First-principles data

At the PBE0@PBE level, K4HgP2 (R-3m) shows a calculated smallest direct gap of 2.413 eV.
At the vdW-DF-cx level, NbReO6 (No. 107) shows an energy of formation of -2.06 eV per atom.
At the r²SCAN level, KNa(BH4)2 (No. 166) shows a density of 1.24 g/cm³, an energy above competing phases of 1 meV/atom and a cohesive energy of 3.17 eV/atom.
According to VASP (HSE06 on PBE+U geometries), As-doped AlN has a level above the valence edge of 1.236 eV, a log10 of the hole capture coefficient of -10.6 cm³/s and a radiative electron capture coefficient of 3.27 10⁻¹³ cm³/s.
According to r²SCAN, Mg2ScCr3O8 (No. 5) has a spin polarisation of a current along its best direction of 0.0 %, a largest altermagnetic splitting of 0.00 eV, a mean altermagnetic splitting of 0.000 eV and a lead of the best altermagnetic order over the best other of -1.5 meV per magnetic atom.
At the GGA-PBE level, NaYSe2 (No. 166) (ε_biax = -2.4% in the (0001) plane) shows a calculated band gap of 1.57 eV.
According to r²SCAN, averaged at 300 K, Li2Tl2SiS4 (C222) has a mean hole mass of 1.62 mₑ.
At the HSE level, Ruddlesden-Popper Ba2ZrO4 (I4/mmm) shows a calculated band gap of 4.61 eV.
According to HSE06+D3(BJ), the neutral V_Te defect (site 4 of 6) in BiSb3Te6 (No. 1) (simulation box of 30 atoms) has a calculated widest gap near the Fermi level of 0.401 eV and a calculated gap between filled and empty levels of 0.401 eV. Experiment gives undoped BiSb3Te6 (alloy, R-3m) a band gap of 0.17 eV (FTIR absorption edge).
At the r²SCAN level, RbKInGa2 (I4/mmm) shows a density of 4.01 g/cm³, an energy above competing phases of 10 meV/atom and a cohesive energy of 2.17 eV/atom.
According to r²SCAN, Rh3ZnGa2 (No. 164) has a calculated band gap of 0.00 eV.
At the HSE level, BeCN2 (Pna21) shows a calculated least direct gap of 7.17 eV.
According to GGA-PBEsol, 3R-CaSi2 (No. 166) (under 1 GPa) has a resistivity times mean free path, ρλ (along c) of 34.80 10⁻¹⁶ Ω m².
At the r²SCAN+rVV10 level, NaBP2O7 (No. 64) shows a calculated band gap of 6.50 eV.
At the MACE-MPA-0 (machine-learned potential) level, YAl2 (No. 227) shows a volume of 20.4 Å³ per atom.
According to PET-OMAD-S (machine-learned potential), KLaS2 (No. 166) has a lowest optical phonon at the zone centre (negative if imaginary) of 91.13 cm⁻¹, a mean lattice thermal conductivity at 300 K of 1.835 W/(m K), a lattice thermal conductivity across the c axis at 300 K of 1.958 W/(m K), a lattice thermal conductivity along the c axis at 300 K of 1.591 W/(m K) and a mean lattice thermal conductivity at 300 K with a single isotope of each element of 1.839 W/(m K).